Reported measurements

| composition | cell volume, experimental |
|---|---|
| TlI (high-temperature cubic, Pm-3m, 2 atoms per cell, powder, 293 K, metastable at room temperature, X-ray diffraction) | 74.67 Å³, or 37.34 Å³ per atom |
| Ho (hcp, P63/mmc, 2 atoms per cell, 298 K) | 62.46 Å³, or 31.23 Å³ per atom |
| LaPt2 (Fd-3m, Z = 8, diffraction) | 469.8 Å³, or 19.58 Å³ per atom |
| FeSe (NiAs type, P63/mmc, Z = 2) | 66.62 Å³, or 16.66 Å³ per atom |
| BiSI (Pnma, 12 atoms per cell, diffraction) | 355.5 Å³, or 29.62 Å³ per atom |
| Li2O (antifluorite, Fm-3m, 12 atoms per cell) | 98.55 Å³, or 8.21 Å³ per atom |
| Pb2SnO4 (P42/mbc, Z = 4, powder) | 481.2 Å³, or 17.19 Å³ per atom |
| Ta2AlC (MAX phase, P63/mmc, 8 atoms per cell) | 112.6 Å³, or 14.08 Å³ per atom |
| GaN (wurtzite, P63mc, Z = 2, single crystal, 5e+19 carriers per cm³, 298 K, platelets grown at high pressure, high free-electron concentration, X-ray diffraction) | 45.68 Å³, or 11.42 Å³ per atom |
| YMnO3 (hexagonal, P63cm, 30 atoms per cell, 298 K) | 371 Å³, or 12.37 Å³ per atom |
| MnSbS2Br (C2/m, Z = 4, diffraction) | 467.6 Å³, or 23.38 Å³ per atom |
| K2PtN4Cl2O8 (P21/c, 34 atoms per cell, diffraction) | 579.1 Å³, or 17.03 Å³ per atom |
| Mg2TiO4 (cubic inverse spinel, Fd-3m, 56 atoms per cell, powder, 300 K, synchrotron X-ray diffraction) | 602.6 Å³, or 10.76 Å³ per atom |
| K2NaCrF6 (Fm-3m, Z = 4, single crystal, 293 K, single-crystal X-ray diffraction) | 566.6 Å³, or 14.17 Å³ per atom |
| VN (cubic face-centred (γ), Fm-3m, 8 atoms per cell, X-ray diffraction) | 70.24 Å³, or 8.78 Å³ per atom |
| MgGeO3 (R-3, hexagonal axes, Z = 6, 298 K, X-ray powder diffraction) | 290.1 Å³, or 9.67 Å³ per atom |
| C6H9ClNO (P-1, Z = 2, 298 K, diffraction) | 359.2 Å³, or 9.98 Å³ per atom |
| HgI2 (P42/nmc, Z = 2) | 234.6 Å³, or 39.10 Å³ per atom |
| KCa12(SiO4)4(SO4)2O2F (nabimusaite, trigonal, R-3m, hexagonal axes, Z = 3) | 1849 Å³, or 13.40 Å³ per atom |
| CdH18C2S2N2O12 (P-1, Z = 1, 293 K, diffraction) | 336.4 Å³, or 9.09 Å³ per atom |
| CaTa4O11 (P6322, 32 atoms per cell, diffraction) | 410 Å³, or 12.81 Å³ per atom |
| WFe2 (MgZn2 type (C14), P63/mmc, 12 atoms per cell) | 149.2 Å³, or 12.43 Å³ per atom |
| YbIn2Au (Cmcm, Z = 4, diffraction) | 370.6 Å³, or 23.16 Å³ per atom |
| Sr3Sc2O5Cl2 (I4/mmm, Z = 2, neutron powder diffraction) | 398 Å³, or 16.58 Å³ per atom |